Simulation summary

Crystal	Space group	System	Theory	Remark	Result	measured
Y3Fe4Ge4	C2/m	-	DFT-r2SCAN	-	E_above_hull 52 meV/atom; cohesive energy (E_coh) 4.75 eV atom⁻¹; DOS(EF) 0.46 per eV per atom; bare linear specific-heat coefficient γb 12.0 mJ/(mol K²); density ρ 6.64 g/cm³	-
orthorhombic Pt5NiGe3	No. 38	-	PBEsol+DMFT	-	γ 5.553 mJ/(mol K²)	-
trigonal Y3NiCd2	No. 164	on the lattice of Y3PtCd2	PBEsol+DMFT	-	γ 10.308 mJ/(mol K²)	-
orthorhombic Lu(OH)2Cl	No. 62	-	r²SCAN+rVV10	-	Cv(50 K) 18.0 J/(mol K); Cv(100 K) 43.8 J/(mol K); Cv(200 K) 78.0 J/(mol K); Cv(298 K) 97.8 J/(mol K); Cv(600 K) 121.2 J/(mol K); Cv(1000 K) 130.8 J/(mol K)	-
orthorhombic TlFeHfS3	No. 63	-	DFT-r2SCAN	-	E_above_hull 35 meV/atom; cohesive energy (E_coh) 4.76 eV atom⁻¹; DOS(EF) 0.21 per eV per atom; bare linear specific-heat coefficient γb 3.00 mJ/(mol K²); density ρ 6.86 g/cm³; formation enthalpy with spin-orbit coupling -1.068 eV atom⁻¹	-
CaNi5Sn3	Cmcm	-	DFT-r2SCAN	-	E_above_hull 85 meV/atom; cohesive energy (E_coh) 4.12 eV atom⁻¹; DOS(EF) 0.58 per eV per atom; bare linear specific-heat coefficient γb 12.33 mJ/(mol K²); density ρ 7.42 g/cm³; formation enthalpy with spin-orbit coupling -0.216 eV atom⁻¹	-
hexagonal Cs3Nb2Br9	No. 194	-	r²SCAN+rVV10	-	vibrational entropy at 50 K 141 J/(mol K); vibrational entropy at 100 K 305 J/(mol K); vibrational entropy at 200 K 518 J/(mol K); vibrational entropy at 298 K 652 J/(mol K); vibrational entropy at 600 K 892 J/(mol K); vibrational entropy at 1000 K 1070 J/(mol K)	-
monoclinic Eu3Zr(PO4)4	No. 8	-	DFT-r2SCAN	-	E_above_hull 0.0 meV/atom; cohesive energy (E_coh) 6.01 eV atom⁻¹; DOS(EF) 0.58 per eV per atom; bare linear specific-heat coefficient γb 32.9 mJ/(mol K²); density ρ 5.19 g/cm³	-
Ti2MoAu2	Cmmm	-	DFT-r2SCAN	-	E_above_hull 71 meV/atom; cohesive energy (E_coh) 4.69 eV atom⁻¹; DOS(EF) 0.59 per eV per atom; bare linear specific-heat coefficient γb 6.95 mJ/(mol K²); density ρ 11.29 g/cm³; formation enthalpy with spin-orbit coupling -0.336 eV atom⁻¹	-
monoclinic ordered AgAlTe1.5S0.5	No. 5	-	r²SCAN+rVV10	-	Cv(50 K) 40.8 J/(mol K); Cv(100 K) 65.2 J/(mol K); Cv(200 K) 86.0 J/(mol K); Cv(298 K) 92.8 J/(mol K); Cv(600 K) 98.0 J/(mol K); Cv(1000 K) 99.2 J/(mol K)	-
tetragonal Cu2AuGaSe4	No. 121	+2% biaxial strain in the (100) plane, other dimensions held	PBEsol+DMFT	-	γ 16.360 mJ/(mol K²)	-
orthorhombic Y2Ni2Cu	No. 71	-	DFT-r2SCAN	-	E_above_hull 0.0 meV/atom; cohesive energy (E_coh) 4.63 eV atom⁻¹; DOS(EF) 0.56 per eV per atom; bare linear specific-heat coefficient γb 6.55 mJ/(mol K²); density ρ 6.71 g/cm³	-
La3SnN2	Pmmn	-	r²SCAN, harmonic, at constant volume	-	lattice specific heat at 298 K in the harmonic approximation (r2SCAN) 135.6 J/(mol K)	-
monoclinic Y6GeSe5	No. 12	-	DFT-r2SCAN	-	E_above_hull 0.0 meV/atom; cohesive energy (E_coh) 5.37 eV atom⁻¹; DOS(EF) 0.40 per eV per atom; bare linear specific-heat coefficient γb 11.2 mJ/(mol K²); density ρ 5.70 g/cm³	-
orthorhombic Nb2AlCo5	No. 21	-	PBEsol+DMFT	-	γ 44.016 mJ/(mol K²)	-
tetragonal La2ScIr4Ga3	No. 115	-	DFT-r2SCAN	-	E_above_hull 27 meV/atom; cohesive energy (E_coh) 5.75 eV atom⁻¹; DOS(EF) 0.55 per eV per atom; bare linear specific-heat coefficient γb 13.0 mJ/(mol K²); density ρ 11.06 g/cm³; formation enthalpy with spin-orbit coupling -0.849 eV atom⁻¹	-
trigonal BaCuTeO6	No. 149	-	PBEsol+DMFT	-	γ 11.880 mJ/(mol K²)	-
tetragonal Gd5Ga3	No. 130	-	DFT-r2SCAN	-	E_above_hull 1 meV/atom; cohesive energy (E_coh) 4.13 eV atom⁻¹; DOS(EF) 0.71 per eV per atom; bare linear specific-heat coefficient γb 13.44 mJ/(mol K²); density ρ 7.83 g/cm³	-
tetragonal Pt8Al21	No. 88	-	DFT-r2SCAN	-	E_above_hull 0.0 meV/atom; cohesive energy (E_coh) 4.98 eV atom⁻¹; DOS(EF) 0.21 per eV per atom; bare linear specific-heat coefficient γb 14.2 mJ/(mol K²); density ρ 7.87 g/cm³; formation enthalpy with spin-orbit coupling -0.805 eV atom⁻¹	formation enthalpy = -2088 kJ/mol (quoted from the de Boer and Pretorius compilations)
SiO2	R-3c	-	r²SCAN, harmonic, at constant volume	-	lattice specific heat at 298 K in the harmonic approximation (r2SCAN) 43.8 J/(mol K)	SiO2 (P3121): heat capacity = 44.4 J/(mol K) (298.15 K, evaluated compilation)
monoclinic ZrTi4N6	No. 12	-	r²SCAN, harmonic	-	ratio of upper to lower edge energy of the lowest-energy phonon gap with the r2SCAN meta-GGA (taken as 1 if gapless) 1; ZPVE (r²SCAN) 71.6 meV/atom; entropy of lattice vibrations at 298 K at the r2SCAN level 177 J/(mol K)	-
cubic Fe8RuS8	No. 225	-	DFT-r2SCAN	-	E_above_hull 31 meV/atom; cohesive energy (E_coh) 4.44 eV atom⁻¹; DOS(EF) 0.34 per eV per atom; bare linear specific-heat coefficient γb 13.8 mJ/(mol K²); density ρ 4.83 g/cm³	-
tetragonal Ti3FeIr2	No. 123	-	PBEsol+DMFT	-	γ 11.994 mJ/(mol K²)	-
amorphous Zr0.61Ti0.39O2	-	-	r²SCAN+rVV10	a learned potential made the glass	S_vib at room temperature 2.14 k_B per atom; zero-point vibrational energy 71.2 meV/atom	-
Mg8RhGa2	C2/m	-	DFT-r2SCAN	-	E_above_hull 38 meV/atom; cohesive energy (E_coh) 2.46 eV atom⁻¹; DOS(EF) 0.30 per eV per atom; bare linear specific-heat coefficient γb 7.7 mJ/(mol K²); density ρ 3.40 g/cm³	-
Zr6Ni16Si7 G-phase	-	-	DFT-r2SCAN	-	E_above_hull 0.0 meV/atom; cohesive energy (E_coh) 5.66 eV atom⁻¹; DOS(EF) 0.56 per eV per atom; bare linear specific-heat coefficient γb 38.6 mJ/(mol K²); density ρ 7.57 g/cm³	-
orthorhombic Y3RhGe2	No. 62	-	DFT-r2SCAN	-	E_above_hull 11 meV/atom; cohesive energy (E_coh) 5.25 eV atom⁻¹; DOS(EF) 0.39 per eV per atom; bare linear specific-heat coefficient γb 5.58 mJ/(mol K²); density ρ 6.18 g/cm³	-
cubic Ba4NpTa3O12	No. 229	-	DFT-r2SCAN	-	E_above_hull 75 meV/atom; cohesive energy (E_coh) 6.69 eV atom⁻¹; DOS(EF) 0.36 per eV per atom; bare linear specific-heat coefficient γb 16.8 mJ/(mol K²); density ρ 8.63 g/cm³; formation enthalpy with spin-orbit coupling -3.171 eV atom⁻¹	-
amorphous La0.44Ta0.25Si0.21Hf0.1O1.905	-	-	r²SCAN+rVV10	a learned potential made the glass	S_vib at room temperature 2.59 k_B per atom; zero-point vibrational energy 69.9 meV/atom	-
orthorhombic La3SiSb	No. 65	-	r²SCAN+rVV10	-	E_above_hull 35 meV/atom; cohesive energy (E_coh) 5.04 eV atom⁻¹; DOS(EF) 0.45 per eV per atom; bare linear specific-heat coefficient γb 5.30 mJ/(mol K²); density ρ 6.12 g/cm³; formation enthalpy with spin-orbit coupling -0.978 eV atom⁻¹	-
monoclinic ordered Hf0.25Zr0.75Pd	No. 6	-	DFT-r2SCAN	-	E_above_hull 14 meV/atom; cohesive energy (E_coh) 5.65 eV atom⁻¹; DOS(EF) 0.76 per eV per atom; bare linear specific-heat coefficient γb 3.58 mJ/(mol K²); density ρ 9.65 g/cm³; formation enthalpy with spin-orbit coupling -0.668 eV atom⁻¹	-
tetragonal La2CoPtC	No. 123	-	DFT-r2SCAN	-	E_above_hull 87 meV/atom; cohesive energy (E_coh) 5.74 eV atom⁻¹; DOS(EF) 0.45 per eV per atom; bare linear specific-heat coefficient γb 5.30 mJ/(mol K²); density ρ 8.83 g/cm³; formation enthalpy with spin-orbit coupling -0.548 eV atom⁻¹	-